First-principles data

According to r²SCAN+rVV10, Cr$_{2}$TlSe$_{4}$ (P2/m) has a calculated band gap with spin-orbit coupling of 0.00 eV. According to r²SCAN, Fe$_{8}$MnTa$_{6}$TiSb$_{8}$ (F-43m) has a bulk modulus of 162 GPa. According to r²SCAN+U, Cs2CdNiF6 (Fm-3m) has a distance to the next valence band of its spin of 0.18 eV. At the r²SCAN and r²SCAN+rVV10 level, MgCaSrAsP (Cmc2$_{1}$) shows a highest polar longitudinal frequency of 376 cm-1. According to HSE06, Cu$_{2}$Y$_{2}$Zn$_{2}$As$_{3}$P (Cm) has a calculated smallest direct gap of 0.535 eV. According to r²SCAN with HSE06 band edges, Pd$_{5}$In$_{3}$/GaN(0001) (remark: this method failed its lab check) has an electron barrier of 1.08 eV and a hole barrier of 2.07 eV. According to r²SCAN+rVV10 shifted to the HSE06 gap, C$_{6}$H$_{10}$N$_{4}$O$_{6}$ (C2/c) has a refractive index at long wavelengths of 1.68, an electronic permittivity of 2.81, a refractive index at 589 nm of 1.71, a birefringence at long wavelengths of 0.327, a birefringence at 589 nm of 0.356 and a Abbe number of 31. According to PET-OMAD-S (machine-learned potential), RhRbSe$_{2}$ (R3m) has a formation energy of -0.7 eV per atom. According to r²SCAN + spin-orbit coupling, Pt$_{3}$Ni$_{4}$V$_{2}$ (P-1) has a spin magnetisation of 0.11 T. According to r²SCAN, rubidium dichloroiodide (R-3m) has a formation energy of -1.3 eV per atom. Experiment gives RbICl2 (Pnma) a formation enthalpy of -491.3 kJ/mol (powder, reaction calorimetry with aqueous silver nitrate). At the HSE06 level, KYb(NH2)4 (C2/c) shows a calculated least direct gap of 4.11 eV. At the r²SCAN level, Ga$_{2}$PdCo (P4/mmm) shows a reflectance (450 nm) of 43 %, a reflectance (550 nm) of 39 %, a reflectance (633 nm) of 39 % and a reflectance (650 nm) of 40 %. According to r²SCAN+rVV10, La4PdSe3 (P2/c) has a states at the Fermi level of 0.52 per eV per atom. According to r²SCAN, PdNi$_{3}$Co (P2$_{1}$/m) has a quadrupole coupling size (Pd) of 35.1 MHz and a highest NQR line (Pd) of 9.36 MHz. According to r²SCAN, SrZnAl2S5 (I4/mcm) has a magnetic moment of 0.0 μB per atom. According to r²SCAN, Pt$_{2}$BaAs$_{2}$ (P2$_{1}$/m) has a nearest neighbours (Pt–As) of 2.53 Å and a nearest neighbours (Ba–Pt) of 3.23 Å. According to HSE06, α-lithia ([001]–[110] shear strain: +6.75%) has a calculated smallest direct gap of 7.021 eV. At the HSE06 level, cubic VSrO$_{3}$ shows a calculated band gap of 1.3 eV. At the MACE-MPA-0+D3(BJ) (machine-learned potential) level, Al$_{2}$Ca$_{2}$Se$_{5}$ (P-3m1) shows a lowest optical phonon at the zone centre (negative if imaginary) of 33.22 cm⁻¹. At the r²SCAN level, Ba3SrMg (C2/m) shows a shear modulus of 6.1 GPa, a Young's modulus of 15.3 GPa, a Poisson ratio of 0.25, a density of 3.18 g/cm³, a hydrostatic bulk modulus of 10.4 GPa and a universal anisotropy index of 1.6. According to r²SCAN+rVV10, C$_{9}$H$_{10}$NO$_{9}$Sm (P-1) has an electron effective mass of 20.00 electron masses. At the r²SCAN level, GaCaSb$_{2}$ (Pmc2$_{1}$) shows a density of 4.94 g/cm³, an energy above competing phases of 95 meV/atom, a cohesive energy of 3.08 eV/atom and a states at Fermi level of 0.27 per eV per atom. According to r²SCAN, the (010) surface plane of V$_{4}$CaO$_{10}$ (Pmm2) (half a layer of O termination above VO) has a tensile surface stress averaged over directions of -0.4 N/m. According to r²SCAN+rVV10 with HSE06 band edges, a hexagonal Mg(0001) contact to rhombohedral KYS$_{2}$(0001) (remark: this method failed a lab check: a barrier's change between two metals on one substrate) has an electron barrier of 2.91 eV and a hole barrier of 0.337 eV.